First-principles data

Q: What does PBE give for MgZn2O3 (P3m1) (+0.75% biaxial strain in the (0001) plane)?
A: The strain energy Es is 0.936 meV/atom and the mean in-plane normal stress in the tension-positive convention is 1.782 GPa.

Task: estimate the PBE+D3(BJ) result for a sheet of NbWSe4 (Cm) (2 layers).
Answer: cleaving energy 0.65 J/m^2

Q: What does PBE give for A15 Mo₃Al (Pm-3n)?
A: The density of states within about 0.2 eV of the Fermi energy is 0.426 states/eV per atom.

Q: What does HSE06 give for Bi2MgSe4 (I-4m2)?
A: The computed direct gap Eg^dir is 0.84 eV.

Q: What does PBEsol with the coupling to phonons give for PdTeSe (P-3m1)?
A: The Sommerfeld coefficient is 4.96 mJ/(mol K²).

Task: estimate the PBEsol result for SiC (P3m1) (at 5 GPa).
Answer: change in cell volume -2.142 %

Q: What does r2SCAN give for CdGe(PO₄)₂ (C2/m) (temperature: 300)?
A: The maximum directional lattice thermal conductivity at 300 K from the Boltzmann transport equation with r2SCAN is 6.23 W/(m·K), the r2SCAN-BTE orientationally averaged lattice thermal conductivity at 300 K in the isotopically pure limit is 4.03 W/(m·K), the mean relative phonon linewidth at 300 K (BTE, r2SCAN) is 2.4 % and the MFP below which phonons contribute 50% of κ_lat at 300 K (r²SCAN, BTE) is 6.4 nm.

Task: estimate the HSE06 result for Pb₂SiO₃(TeO₃) (Pmc2₁).
Answer: computed direct gap Eg^dir 4.15 eV

Q: What does r²SCAN+rVV10 give for Cu₃O₄ (C2/m)?
A: The bulk modulus B0 is 136 GPa.

Task: estimate the PBE result for AlBN₂ (P-4m2).
Answer: atomic volume 8.1 Å^3/atom

Q: What does r²SCAN+rVV10 give for Li4CdSb2 (Pmn21)?
A: The atomic volume is 20.4 Å^3/atom.

Task: estimate the r²SCAN+U result for KNiFeF₆ (P312).
Answer: atomic volume 15.2 Å^3/atom

Q: What does r2SCAN give for Ba₂FeSbO₆ (P-3m1)?
A: The mass density is 6.60 g/cm³, the formation energy with respect to competing phases is -46 meV/atom and the cohesive energy (E_coh) is 5.19 eV per atom.

Task: estimate the rev-vdW-DF2 result for a sheet of CrOCl (Pmmn) (2 layers).
Answer: cleaving energy 0.23 J/m^2

Task: estimate the LDA result for rock-salt RbI (Fm-3m).
Answer: computed band gap 3.74 eV
When it is measured, the band gap is 6.1 eV (rocksalt).

Q: What does PBE give for CuAlTeSe (Pnma)?
A: The heat of formation is -0.43 eV per atom.